First-principles data

- SnSe in Pnma: DFT-HSE06 computed E$_g$ (1L) 1.62 eV
- hexagonal TaSi$_2$: DFT-r2SCAN phonon energy ħω below which 50% of the resistivity ρ(77 K) arises 16 meV
- KBaVF$_6$ in P3m1: r2SCAN with spin–orbit coupling net spin magnetization 0.18 T
- CuFeBi in P4/nmm, +0.8% [001] uniaxial strain: DFT-HSE06 electronic density of states near the Fermi level (within about 0.2 eV) 0.259 states/eV per atom, spin polarisation in the vicinity of the Fermi level 2.99 %, maximum spin magnetic moment on a single atom 3.095 μ_B
- Ca$_2$MgGa$_3$ in R-3m: PET-MAD-S 1.6 (machine-learned potential) lowest Γ-point phonon frequency excluding acoustic modes (imaginary reported as negative) 71.83 cm⁻¹
- NiIr4 in R-3m: DFT-r2SCAN Fermi-level DOS projected onto Ni 3d orbitals (per eV per Ni atom) 1.33, Fermi-level DOS projected onto Ir 5d orbitals (per eV per Ir atom) 0.89
- Rb$_2$Na$_2$BaSb$_2$ in R-3m: r2SCAN+rVV10 effective mass of conduction electrons within the a–b plane 0.20 m0, effective electron mass in the c direction 0.16 m0
- Sm on BP(001): DFT-r2SCAN interfacial energy σ -0.34 J/m2
- MgCo4(P2O7)4 in P1: r2SCAN+U formation enthalpy -2.04 eV per atom
- Y$_5$ScAg$_4$ in P4/mmm: DFT-r2SCAN plasma frequency ω$_p$ 3.22 eV, root-mean-square Fermi velocity 3.66 ×10⁵ m/s, ρλ 19.6 ×10⁻¹⁶ Ω m², smallest principal plasma frequency 1.30 eV, maximum plasma energy ħω_p 3.83 eV, resistivity scaling figure of merit ρλ for the best axis 14.0 ×10⁻¹⁶ Ω m²
- CdSnSbAs in Cc: r2SCAN+rVV10 elastic stiffness C44 30.9 GPa, elastic stiffness C55 30.9 GPa, elastic stiffness C66 14.9 GPa, elastic stiffness C15 -0.1 GPa, elastic stiffness C25 1.0 GPa, elastic stiffness C35 -0.4 GPa
- amorphous La2O3, Al on La's site, mean over sites: DFT-r2SCAN (remark: the same calculation in HSE06 failed its lab check; a learned potential made the glass) (0/+) charge transition level above the VBM 0.10 eV, (−/0) charge transition level above the VBM 3.30 eV
- Pd$_2$Pt$_3$Sn$_2$ in C2/m: DFT-r2SCAN optical absorption per unit volume of a small spherical particle in water between 400 and 700 nm 19 μm²/μm³, optical absorption per unit volume of a small spherical particle in water between 700 and 1350 nm 5.3 μm²/μm³
- Ta$_4$NbGe$_3$ in I4/mcm: DFT-r2SCAN Ge 4p orbital occupancy per atom 2.9, occupied Ge 4p band center relative to the Fermi level -4.08 eV
- Fe$_5$Co$_3$ in Imm2: DFT-r2SCAN magnetic polarization J 2.46 T, electron spin polarisation at ε$_F$ -29 %
- PdSe$_2$O$_5$ in C2/c: r2SCAN+rVV10 convex hull distance ΔE$_{hull}$ 0.0 meV per atom, atomisation energy per atom 3.74 eV per atom, theoretical density 4.98 g cm⁻³
- Nb2CoAu in P4/mmm: DFT-r2SCAN average Bader charge of Nb 0.82 e, average Bader charge of Co -0.75 e, average Bader charge of Au -0.90 e
- stannite-type Ag$_2$ZnSnS$_4$: G₀W₀@r2SCAN N$_v$*K* (holes, G_0W_0) 1.9, minimum directional hole effective mass (G₀W₀) 0.75 m0, maximum directional hole effective mass (G₀W₀) 0.89 m0, assured p-type complexity factor calculated with G0W0 1.9, assured DOS mass m$_d$* for holes from G₀W₀ 1.30 m0
- kotulskite (PdTe) in P63/mmc, +2.4% biaxial strain in the (10-10) plane: DFT-r2SCAN computed E$_g$ 0.00 eV; vs measured: unstrained PdTe (P63/mmc): band gap 0 eV (a metal, no gap)
- C$_8$H$_{16}$Cl$_3$N$_4$S$_2$Sb in P-1: r2SCAN+rVV10 electron effective mass 6.10 m0
- CsMn$_2$GeCl$_8$ in P-3: DFT-HSE06 magnitude of the largest Mn magnetic moment within atomic spheres 4.25 μ_B, magnitude of the largest Ge magnetic moment within atomic spheres 0.23 μ_B
- C14H16ClNO2 in P21: r2SCAN+rVV10 shifted to the HSE06 gap principal refractive index at 589 nm (axis inclined 45° to c) 1.63, refractive index at 589 nm for light polarized at 37° to a 1.76, real part of the refractive index for E ∥ b at 589 nm 1.78
- TaMo$_3$Se$_2$S$_6$ in Pmm2: r2SCAN+rVV10 ρ × λ (worst axis) 172 ×10⁻¹⁶ Ω m²
- Sr2FeAuO6 in C2/m: r2SCAN+U effective electron mass at 5° to the a* axis 0.54 m0, electron effective mass along b 0.67 m0, electron effective mass m$_e$* at 5° from c 0.72 m0
- PbBrI in R-3m, pressure: 1 GPa: HSE06+D3 computed E$_g$ 2.82 eV
- Li3Y3VS8 in R-3m: DFT-HSE06 computed E$_g$^dir 1.64 eV
- SrPd2Al9 in P6/mmm: DFT-r2SCAN average imaginary part of the interband relative permittivity (800–2500 nm) 34
- sarcopside-type Ni$_3$(PO$_4$)$_2$: r2SCAN+U+rVV10 magnetization M 0.00 Bohr magnetons per atom
- Ti$_5$NbFe$_4$ in P4/mmm: DFT-r2SCAN shear elastic modulus 92.5 GPa, modulus of elasticity in tension 238 GPa, Poisson's ratio (μ) 0.29, theoretical density 6.75 g cm⁻³, bulk modulus 186 GPa, universal anisotropic index 0.40
- BaPd$_2$InSn in P4/nmm: DFT-r2SCAN perceptual lightness L* 84, a* -5, CIE b* 25, C* (CIELAB color) 25
- RbAgC$_2$ in P4$_2$/mmc: DFT-PBEsol lowest Γ-point phonon frequency excluding acoustic modes (imaginary reported as negative) 31.27 cm⁻¹, threshold energy for strong absorption (10 per micrometer) 2.913 eV, reflectance (589 nm) 13.63 %, n at 589 nm 2.170, imaginary part of the refractive index at 589 nm 0.000, n at 193 nm 1.622
- LaNi$_2$Ge in R-3m: DFT-r2SCAN volume 18.0 Å³/atom